Simulation summary

formula	space group	system	functional	remark	result	experiment
La3Co3Cu	Cmcm, no. 63	-	r2SCAN meta-GGA	-	density of states at the Fermi level 0.60 per eV per atom	-
Pd2CuAu4	C2/m, no. 12	-	r2SCAN meta-GGA	-	interband ε2 at 0.5 eV 39; interband ε2 at 0.75 eV 19; interband ε2 at 1 eV 18; interband ε2 at 1.25 eV 18; interband ε2 at 1.5 eV 17; interband ε2 at 2 eV 14	-
Sc4Cu7Be	P-3m1, no. 164	(10-12)-oriented surface	r2SCAN meta-GGA	-	work function φ 3.24 eV	-
Zr6RuIn2	P-62m, no. 189	-	r2SCAN meta-GGA	-	Bader volume averaged over Zr sites 18.8 Å^3; Bader volume averaged over Ru sites 26.4 Å^3; Bader volume averaged over In sites 29.4 Å^3	-
a-Hf0.8Al0.2O0.797N0.735	-	-	r²SCAN+rVV10	a learned potential made the glass; this method failed its lab check; its conductivities tend to be low	AF thermal conductivity at room temperature 0.782 W/mK; Dth at room temperature 0.320 mm²/s	-
RbTmP4O12	P2_1/c, no. 14	native O interstitial (O_{i})	r²SCAN with HSE06 band edges	4f levels left out	double donor level (2+/+) above Ev 0.38 eV; double donor level (2+/+) below Ec 7.20 eV; donor level (+/0) above Ev 1.55 eV; donor level (+/0) below Ec 6.03 eV; double acceptor level (-/2-) above Ev 3.67 eV; double acceptor level (-/2-) below Ec 3.91 eV	-
1:2 ordered perovskite barium magnesium tantalate	-	-	HSE06 hybrid DFT	-	unit-cell edge length a 5.771 Å; lattice parameter c 7.091 Å	a = 5.782, c = 7.067 Å (trigonal)
Pb2SnZnS4	P4/mmm, no. 123	-	SOGGA	-	reflectance at 589 nm 52.54 %; n at 589 nm 4.977; k (589 nm) 2.494; n at 193 nm 1.149; k (193 nm) 1.831	-
Ir6Sn5B2	P-62m	holes	HSE06 + spin-orbit coupling	-	peak thermoelectric power factor per relaxation time at room temperature 1.4 ×10¹⁰ W/(m K² s); peak thermoelectric power factor per relaxation time at 600 K 2.7 ×10¹⁰ W/(m K² s); peak thermoelectric power factor per relaxation time at 900 K 3.7 ×10¹⁰ W/(m K² s)	-
SiGe(110) covered by Co	-	-	r²SCAN with HSE06 band edges	-	Schottky barrier to the conduction band 0.808 eV; Schottky barrier to the valence band 0.227 eV	-
CsNaMgCdBi2	Pmm2, no. 25	-	HSEsol	-	computed VBM–CBM gap 0.18 eV	-
distrontium germanide	Fm-3m, no. 225	-	r2SCAN meta-GGA	-	Bader volume averaged over Sr sites 24.7 Å^3; Bader volume averaged over Ge sites 62.3 Å^3	-
Heusler YPd2In	-	(100)-oriented surface, top layer half a layer of Pd, then YIn	r2SCAN meta-GGA	-	surface formation energy 1.35 J/m2	-
V12PdGe3	Pmmm, no. 47	-	r2SCAN meta-GGA	-	d(log moment)/d(log volume) 25.7; bulk modulus 174 GPa	-
ordered MoSe1.5S0.5	P-6m2, no. 187	-	r²SCAN+rVV10	-	average vibrational frequency of the molybdenum atoms 235 1/cm; average vibrational frequency of the selenium atoms 193 1/cm; average vibrational frequency of the sulfur atoms 306 1/cm	-
a-Hf16.67Si16.67O66.67 (at.%)	-	Te atom occupying a Hf site (Te_{Hf}), avg. over sites	HSE06 hybrid DFT	this method failed its lab check; a learned potential made the glass	double donor level (2+/+) above Ev 1.39 eV; double donor level (2+/+) below Ec 4.55 eV; donor level (+/0) above Ev 0.86 eV; donor level (+/0) below Ec 5.08 eV; acceptor level (0/-) above Ev 4.26 eV; acceptor level (0/-) below Ec 1.68 eV	-
V2RuC	R-3m, no. 166	-	r2SCAN meta-GGA	-	unscreened free-electron (Drude) plasma energy 5.31 eV; minimum unscreened plasma energy over polarizations 3.53 eV; energy of the lowest plasmon mode 11.94 eV; −ε′/ε″ (633 nm) 0.13; percentage of solar radiation absorbed by an opaque slab 33 %; light transmittance τv of a 10 nm layer 13 %	-
a-(Ta2O5)0.8(Nb2O5)0.2	-	-	r²SCAN with HSE06's shift	a learned potential made the glass	computed optical band gap (Tauc) 4.486 eV; refractive index n at λ = 633 nm 2.126	-
CsK2In3F12	R-3m, no. 166	-	r2SCAN meta-GGA	-	shortest In–F bond length 2.01 Å; shortest K–F bond length 2.55 Å; shortest Cs–F bond length 3.00 Å	-
Mg2Au3Ag4	C2/m, no. 12	(100)-oriented surface, slab thickness = 8.7 Å	HSE12s+SOC	-	computed VBM–CBM gap 0.00 eV	-
β-Ca3Al2N4	-	antisite N on the Al sublattice (N_{Al})	r²SCAN with HSE06 band edges	-	transition level (2+/0) above Ev 1.28 eV; transition level (2+/0) below Ec 2.47 eV; acceptor level (0/-) above Ev 1.87 eV; acceptor level (0/-) below Ec 1.88 eV; double acceptor level (-/2-) above Ev 1.95 eV; double acceptor level (-/2-) below Ec 1.79 eV	-
scheelite-type hafnium germanate	-	Nb atom occupying a Hf lattice site (Nb_{Hf})	r²SCAN with HSE06 band edges	-	ZPL energy for hole capture by the 0 charge state 3.55 eV; reorganisation energy λ for hole capture by a centre of charge 0 0.87 eV; mean energy of the phonons coupled to hole capture by a centre of charge 0 73 meV; Huang–Rhys factor S (lower bound, hole capture, q = 0) 12.0; classical hole capture barrier from the configuration coordinate diagram (initial charge 0) 2.06 eV; peak emission energy Eem for hole capture at charge 0 (if radiative) 2.68 eV	-
FeAl	Imma	at 2 GPa	HSE06 hybrid DFT	doubtful: it relaxed to a cell whose proportions differ from the given one's by over 8%	computed VBM–CBM gap 0.00 eV	FeAl (Pm-3m) at ambient pressure: band gap = 0 eV (metallic, no gap)
Be2Zn3CdSe4Te2	P1, no. 1	-	r2SCAN meta-GGA	-	softest optical mode frequency at q = 0 (negative if unstable) 50.20 1/cm; mean clamped-ion dielectric constant 6.675; n∞ (orientational average) 2.583	-